Calculated properties

Compound  Symmetry  Case  Theory  Remark  Result  experimental value
Sc4Ru5Sn  #123  -  r2SCAN  -  DOS at the Fermi level 0.53 per eV per atom  -
Hf2TiS2Se4  #12  ultrathin sheet, 1 monolayer  HSE06+D3  -  average distance from each atom to its closest neighbor 2.547 Å; separation of the outermost nuclei along the surface normal 3.123 Å; lattice parameter a 3.639 Å; length of lattice vector b 18.90 Å  -
Sc12Cu6In  #204  -  r2SCAN  -  K_0 77 GPa  -
δ-Ti3Hg  Pm-3m  -  r2SCAN  -  bare conduction-electron plasma energy E_p 3.17 eV; lowest bulk plasmon energy 13.74 eV; plasmonic quality factor −ε_1/ε_2 at 633 nm 0.22; solar absorptance at zero transmittance 45 %; visible transmittance T_vis at a film thickness of 10 nm 29 %; mean interband ε″ (800–2500 nm) 32  -
Ag2CoCr2S6  C2/m  -  r2SCAN  -  per-atom electron population of the occupied S(3p) states 4.6; mean energy of the filled sulfur 3p states measured from the Fermi level -3.37 eV  -
Sr5Fe4WO15  #12  -  r²SCAN+U  -  elastic tensor component C44 62.9 GPa; elastic tensor component C55 93.2 GPa; elastic tensor component C66 96.2 GPa; elastic tensor component C15 13.8 GPa; elastic tensor component C25 -8.4 GPa; elastic tensor component C35 -5.1 GPa  -
LiAl2S3I  #8  -  HSE06  -  computed band gap 3.16 eV  -
La2Zr2O7  #12  -  r²SCAN shifted to the HSE06 gap  -  refractive index in the long-wavelength limit 1.86; ε_inf 3.44; RI at 589 nm 1.89; Δn (long-wavelength limit) 0.031; birefringence Δn at 589 nm 0.033; Abbe number 40  -
AlB3C3  R-3c  -  diffusion Monte Carlo on cohesion (with LDA's fixed nodes, against r²SCAN)  -  DMC correction to the cohesive energy -0.08 eV per atom  -
LaAuGe (10-10)  #186  terminated by half a layer of La, with AuGe beneath  r2SCAN  -  work function Φ 1.86 eV  -
tetragonal Ta2Ni (110)/orthorhombic Si2CN4 (100)  -  -  r²SCAN+rVV10  -  shortest nearest-neighbor distance across the interface 2.06 Å; interface dipole (ID) -1.07 eV  -
CoNiCuAl2  #156  under +3% shear between [0001] and [1-100]  PET-OMat-S (machine-learned potential)  -  softest optical mode frequency at q = 0 (negative if unstable) 131.7 cm⁻¹  -
W2MoS6  #8  +2.4% biaxial strain parallel to (001), zero out-of-plane strain  rVV10  -  softest optical mode frequency at q = 0 (negative if unstable) 103.1 cm⁻¹  -
MgAs4  #92  -  r²SCAN + SOC  The undoped crystal's own electrons and holes change the coefficient by 10 μV/K or more up to 10¹⁸ per cm³ at 900 K, and the second set's often at heavier doping and lower temperature too. Those values hang on the gap, and on giving electrons and holes the same relaxation time. r2SCAN usually makes a gap too narrow. HSE06 gives these bands a gap of 1.45 eV  intrinsic Seebeck coefficient at 600 K with DOS scattering -115 μV/K; intrinsic Seebeck coefficient at 900 K with DOS scattering -226 μV/K  -
MgCd2Zn5Te8  P3m1  -  PET-OMat-S+D3(BJ) (machine-learned potential)  -  K_0 43 GPa  -
LiPbP  P4/nmm  -  r2SCAN  -  cell volume per atom 20.6 Å3/atom  -
Mg8Hg3PtS12  #1  treated as non-magnetic  r2SCAN  -  ρ 4.19 g/cm^3; E_coh 3.44 eV per atom  -
Bi4V2O11  #2  Sn_Bi defect, atomic position 2i: 0.26, 0.09, 0.35  HSE06  -  (0/1+) donor level above the valence band 2.44 eV; (0/1+) donor level below the conduction band 0.86 eV  -
rock-salt InSe  Fm-3m  +3% uniaxial strain along [001]  HSE06  -  computed band gap 0.00 eV  unstrained InSe (γ, R3m): band gap = 1.29 eV
SrCa5S6  #12  300 K  r2SCAN  -  κ_L ∥ a (within one 100 nm grain) 6.0 W/(m·K); lattice thermal conductivity κ_L of an individual 100 nm crystallite along the b axis 5.4 W/(m·K); intragrain lattice thermal conductivity along c for a grain size of 100 nm 6.2 W/(m·K)  -
Ca6CuAg3  #11  -  r2SCAN  -  V_zz at the Cu nucleus -1.69 ×10²¹ V/m²; asymmetry parameter of the electric field gradient at Cu 0.91; magnitude of the Cu quadrupole coupling constant 9.00 MHz; highest ν_NQR(Cu) 5.08 MHz  -
AgIn2PSe2  #119  -  HSE06  -  ε_inf 7.79; optical refractive index 2.79; optical birefringence 0.017; below-bandgap Fresnel reflectance 0.223; electronic polarizability α_e 26.7 Å³ per formula unit  -
GaSb/InAs heterostructure, coherently strained to (001)-oriented GaSb  -  -  HSE06 + SOC  -  conduction band offset E_c(second layer) − E_c(first layer) -0.881 eV; valence band offset E_v(first layer) − E_v(second layer) 0.555 eV; computed energy gap of the first layer 0.589 eV; computed energy gap of the second layer 0.263 eV  the interface of GaSb with InAs: valence band offset = 0.51 eV (in size, (100) face, InAs grown on GaSb at about 500 C, optical); the interface of InAs with GaSb: conduction band offset = 0.88 eV (GaSb's edge is the higher, 300 K)
V6O11F  #6  -  r²SCAN+U  -  per-atom electron population of the occupied V(3d) states 2.9; band center ε_3d − E_VBM of occupied V states -3.52 eV; per-atom electron population of the occupied O(2p) states 4.9; band center ε_2p − E_VBM of occupied O states -4.18 eV; per-atom electron population of the occupied F(2p) states 5.6; band center ε_2p − E_VBM of occupied F states -6.70 eV  -
Fe5IrSi2  P-4m2  -  r2SCAN  -  real part of the dielectric function at 633 nm 2.0; ε″(633 nm) 26  -
Bi2SnTe4  R-3m  -  r²SCAN+rVV10  -  E above hull 0.0 meV per atom; E_coh 2.93 eV per atom; ρ 7.29 g/cm^3; ΔH_f (incl. SOC) -0.219 eV per atom  density = 7.49 g/cm³ (trigonal, calculated from lattice parameters), formation enthalpy = -170.5 kJ/mol (298 K, EMF)
Pu4Sn3O4  #139  -  r2SCAN  -  computed fundamental gap including spin–orbit effects 0.00 eV  -
Bi2Te3-type In2Te3  #166  -  rev-vdW-DF2  -  cell volume per atom 30.8 Å3/atom  In2Te3 (F-43m): volume = 35.18 Å³/atom (diffraction)
La2Pt6Si  #12  -  r2SCAN  -  hyperbolic bandwidth 0.00 eV; mean interband ε″ (800–2500 nm) 29  -
HfNi4Ag  #216  -  r2SCAN  -  E_form -0.32 eV per atom  -
Ca2Cu3Al  #194  -  r2SCAN  -  bare conduction-electron plasma energy E_p 3.92 eV; minimum unscreened ħω_p over polarizations 3.42 eV; lowest bulk plasmon energy 12.16 eV; plasmonic quality factor −ε_1/ε_2 at 633 nm 0.62; solar absorptance at zero transmittance 30 %; visible transmittance T_vis at a film thickness of 10 nm 32 %  -
Ta3Mo3N4  #99  -  r2SCAN  -  avg. Bader vol. (Ta) 11.5 Å3; avg. Bader vol. (Mo) 14.1 Å3; avg. Bader vol. (N) 9.8 Å3  -